Experimental results

[experimental] SiC (α, P63mc, Z = 6): unit cell volume = 124.3 Å³, or 10.36 Å³ per atom
[experimental] Na4FeO4 (P-1, Z = 2, diffraction): unit cell volume = 242.7 Å³, or 13.48 Å³ per atom
[experimental] Ti4Co2O (Fd-3m, 112 atoms per cell, 295 K, powder XRD): unit cell volume = 1444 Å³, or 12.89 Å³ per atom
[experimental] NdNiSn (Pnma, 12 atoms per cell, 30 K, neutron powder diffraction): unit cell volume = 251 Å³, or 20.91 Å³ per atom
[experimental] Zr2Ga (I4/mcm, 12 atoms per cell, diffraction): unit cell volume = 244.7 Å³, or 20.39 Å³ per atom
[experimental] C10H6Cl2NO (P-1, Z = 2, 174 K, diffraction): unit cell volume = 482.4 Å³, or 12.06 Å³ per atom
[experimental] MgPH13O9 (R3, hexagonal axes, 72 atoms per cell, 293 K, diffraction): unit cell volume = 623.2 Å³, or 8.66 Å³ per atom
[experimental] Nb2InC (P63/mmc, 8 atoms per cell): unit cell volume = 125.1 Å³, or 15.63 Å³ per atom
[experimental] LaOs4Sb12 (filled skutterudite, Im-3, Z = 2, powder X-ray diffraction): unit cell volume = 806.7 Å³, or 23.73 Å³ per atom
[experimental] Nb3Au (A15, Pm-3n, Z = 2): unit cell volume = 140.8 Å³, or 17.60 Å³ per atom
[experimental] AuGa2 (Fm-3m, 12 atoms per cell): unit cell volume = 224.3 Å³, or 18.69 Å³ per atom
[experimental] PuBe13 (NaZn13 type, Fm-3c, 112 atoms per cell, Be-rich, X-ray diffraction): unit cell volume = 1087 Å³, or 9.71 Å³ per atom
[experimental] C14H14F2N2NiO10S2 (P-1, 45 atoms per cell, 150 K, diffraction): unit cell volume = 454.2 Å³, or 10.09 Å³ per atom
[experimental] NaTaO3 (E2_1 (perovskite type), Pm-3m, 5 atoms per cell, listed as cubic, diffraction): unit cell volume = 58.86 Å³, or 11.77 Å³ per atom
[experimental] Ce2InNi2 (U3Si2 type, P4/mbm, Z = 2): unit cell volume = 210.9 Å³, or 21.09 Å³ per atom
[experimental] InP (F-43m, Z = 4, diffraction): unit cell volume = 202.1 Å³, or 25.27 Å³ per atom
[experimental] ZrSiSe (P4/nmm, Z = 2, diffraction): unit cell volume = 109.8 Å³, or 18.30 Å³ per atom
[experimental] Mn2Sb2O7 (Fd-3m, 88 atoms per cell, X-ray powder diffraction): unit cell volume = 1037 Å³, or 11.78 Å³ per atom
[experimental] BaSe (rocksalt, Fm-3m, Z = 4): unit cell volume = 289.6 Å³, or 36.20 Å³ per atom
[experimental] CeTe3 (Ama2, 16 atoms per cell, diffraction): unit cell volume = 498.1 Å³, or 31.13 Å³ per atom
[experimental] Cr3Os (Pm-3n, Z = 2, diffraction): unit cell volume = 102.3 Å³, or 12.79 Å³ per atom
[experimental] YbF3 (orthorhombic beta-YF3 type, Pnma, Z = 4, 293 K, Pnma setting, X-ray diffraction): unit cell volume = 186.9 Å³, or 11.68 Å³ per atom
[experimental] TlH2C6Cl3O (C2/c, 104 atoms per cell, 100 K, diffraction): unit cell volume = 1625 Å³, or 15.62 Å³ per atom
[experimental] YOF (γ, PbFCl type, P4/nmm, 6 atoms per cell): unit cell volume = 84.83 Å³, or 14.14 Å³ per atom
[experimental] Zr(MoO4)2 (Pmn21, 22 atoms per cell, 295 K, powder X-ray diffraction): unit cell volume = 393.4 Å³, or 17.88 Å³ per atom
[experimental] PuI4O12 (P42/n, Z = 2, 193 K, diffraction): unit cell volume = 514.8 Å³, or 15.14 Å³ per atom
[experimental] Mg23Al30 (ε, R-3, hexagonal axes, Z = 3): unit cell volume = 3101 Å³, or 19.50 Å³ per atom
[experimental] C12H12Cl4N2O2Pu (P-1, Z = 1, 100 K, diffraction): unit cell volume = 408.6 Å³, or 12.38 Å³ per atom
[experimental] TiPbO3 (P4mm, Z = 1, 295 K, experimental ambient value quoted from Joseph et al.): unit cell volume = 63.37 Å³, or 12.67 Å³ per atom
[experimental] Fe2C9O12 (Pm-3, Z = 4, 298 K, diffraction): unit cell volume = 1173 Å³, or 12.75 Å³ per atom
[experimental] MoH10C2N2O2F4 (P-1, Z = 2, 100 K, diffraction): unit cell volume = 384.2 Å³, or 9.15 Å³ per atom
[experimental] Pb (Fm-3m, 4 atoms per cell, 298 K, X-ray diffraction): unit cell volume = 120.7 Å³, or 30.18 Å³ per atom